{"formula": "ZnO", "sg": "F-43m", "case": "-0.75% biaxial strain in the (001) plane", "expt.": "unstrained ZnO (P63mc): volume = 11.80 Å³/atom (diffraction)", "xc": "DFT (PBEsol)", "volume [Å³/atom]": 11.8}
{"formula": "ZrCd", "sg": "P4/mmm, #123", "xc": "DFT (PBEsol)", "logarithmic mean energy of the phonons that couple [meV]": 12.6, "product of λ and the phonons' mean square energy [meV²]": 82}
{"formula": "Bi2OS2", "sg": "P4/nmm, #129", "case": "two-dimensional (2D) nanosheet, 1 layer", "xc": "r2SCAN+D3(BJ)", "cleavage energy [J/m2]": 0.62}
{"formula": "defect chalcopyrite zinc indium telluride", "expt.": "density = 5.83 g/cm³ (defect chalcopyrite)", "xc": "r2SCAN+rVV10", "density [g/cm³]": 5.72, "energy above competing phases [meV/atom]": -17, "cohesive energy [eV/atom]": 2.90}
{"formula": "Ba3In2O6", "sg": "I4/mmm, #139", "xc": "r2SCAN meta-GGA", "net moment [μB/atom]": 0.00}
{"formula": "zinc-blende GaAs", "sg": "F-43m", "case": "-1.5% biaxial strain in the (111) plane", "expt.": "unstrained GaAs (F-43m): volume = 22.59 Å³/atom (diffraction)", "xc": "DFT (PBEsol)", "volume [Å³/atom]": 22.5}
{"formula": "α-trimagnesium dibismuthide", "xc": "r2SCAN meta-GGA", "net moment [μB/atom]": 0.00}
{"formula": "CdHgS2", "sg": "P-4m2, #115", "xc": "LAK", "volume [Å³/atom]": 27.1}
{"formula": "OsGa2Sn", "sg": "P42/mnm, #136", "xc": "DFT (PBEsol)", "net moment [μB/atom]": 0.00}
{"formula": "Cs2SrMgH6", "sg": "Fm-3m", "xc": "r2SCAN meta-GGA", "volume [Å³/atom]": 18.2}
{"formula": "MgFe2As2", "sg": "P2/c, #13", "xc": "r2SCAN meta-GGA", "largest atomic moment [μB]": 3.05, "magnetisation [T]": 0.00, "size of the spin polarisation at Fermi level [%]": 0.0, "lead of parallel spins over the best other order [meV per magnetic atom]": -82}
{"formula": "chalcopyrite-type LiPN2", "case": "at 5 GPa", "expt.": "LiPN2 (I-42d) at ambient pressure: volume = 9.31 Å³/atom (diffraction)", "xc": "PET-OMat-S (machine-learned potential)", "volume [Å³/atom]": 9.1}
{"formula": "silver tetrabromomercurate(II) (Ag2HgBr4)", "sg": "Fd-3m, #227", "xc": "HSE06 hybrid DFT", "calculated least direct gap [eV]": 1.62}
{"formula": "MgTcGe4", "sg": "I4/mcm, #140", "xc": "r2SCAN meta-GGA", "volume [Å³/atom]": 17.4}
{"formula": "baria (BaO)", "sg": "P63/mmc, #194", "case": "gap: G0W0", "expt.": "BaO (Fm-3m): exciton binding energy = 56 meV", "xc": "the Bethe-Salpeter equation (on r2SCAN's bands)", "binding energy of the lowest singlet exciton by the Bethe-Salpeter equation [eV]": 0.383, "height of the first bright exciton above the lowest singlet [meV]": 322, "separation of the lowest singlet from the first that isn't dark [meV]": 322, "height of the lowest singlet exciton above the lowest triplet [meV]": 36.2}
{"formula": "TlZn2SbTe4", "sg": "P-3m1, #164", "xc": "HSE06 hybrid DFT", "calculated band gap [eV]": 1.05}
{"formula": "half-Heusler TiNiGe", "xc": "vdW-DF2", "volume [Å³/atom]": 16.1}
{"formula": "CsMo3Te6", "sg": "P-1, #2", "xc": "r2SCAN+rVV10", "volume [Å³/atom]": 32.3}
{"formula": "InAs:Zn (47% GaAs, [Zn] = 10^18.6 cm⁻³, growth temperature 700 °C, anion share 0.8)", "xc": "HSE (33% exact exchange) defect energies with PBEsol corrections in mass action", "log10 of the holes per cm³": 18.60}
{"formula": "BeBN", "sg": "Cmcm, #63", "xc": "r2SCAN meta-GGA", "density [g/cm³]": 2.26, "energy above competing phases [meV/atom]": 287, "cohesive energy [eV/atom]": 5.62, "states at Fermi level [per eV per atom]": 0.12}
{"formula": "CuGaAl", "sg": "P4/nmm, #129", "xc": "r2SCAN meta-GGA", "net moment [μB/atom]": 0.00}
{"formula": "K2Sr(O2)2", "sg": "I-42d", "xc": "r2SCAN meta-GGA", "volume [Å³/atom]": 18.1}
{"formula": "cubic boron monoarsenide", "expt.": "volume = 13.63 Å³/atom (diffraction)", "xc": "DFT (PBE)", "volume [Å³/atom]": 14.0}
{"formula": "RaTeI", "sg": "P4bm", "xc": "r2SCAN+rVV10", "net moment [μB/atom]": 0.00}
{"formula": "CsPbScO4", "sg": "P21/m, #11", "xc": "HSE06 hybrid DFT", "calculated band gap [eV]": 3.03}
{"formula": "CrTi2O6", "sg": "C2/c, #15", "xc": "DFT (PBE)", "density [g/cm³]": 3.98, "energy above competing phases [meV/atom]": 55, "cohesive energy [eV/atom]": 6.33, "states at Fermi level [per eV per atom]": 0.17}
{"formula": "(001)-oriented WMo surface", "sg": "P21/m, #11", "case": "10.3 Å film", "xc": "DFT (PBEsol)", "density of states within about 0.2 eV of the Fermi level [states/eV per atom]": 0.755}
{"formula": "InVCl3", "sg": "P63/mmc, #194", "xc": "r2SCAN+U+rVV10", "largest atomic moment [μB]": 2.42, "magnetisation [T]": 0.00, "lead of parallel spins over the best other order [meV per magnetic atom]": -124}
{"formula": "LiSr3Bi4I2", "sg": "I4/mmm, #139", "xc": "rev-vdW-DF2", "volume [Å³/atom]": 33.0}
{"formula": "M-type lutetium orthotantalate", "xc": "HSE06@PBE", "calculated band gap [eV]": 5.96}
{"formula": "SiGe", "sg": "R-3m, #166", "case": "-0.5% biaxial strain in the (0001) plane", "xc": "GFN1-xTB (tight binding)", "remark": "doubtful: the gap is so narrow that the bands may be crossed or inverted", "calculated smallest direct gap [eV]": 0.849}
{"formula": "Tl3InCl4", "sg": "Im-3m", "xc": "r2SCAN+rVV10", "lowest optical vibration at Γ [cm⁻¹]": -31, "highest vibration at Γ, with the longitudinal shift [cm⁻¹]": 169}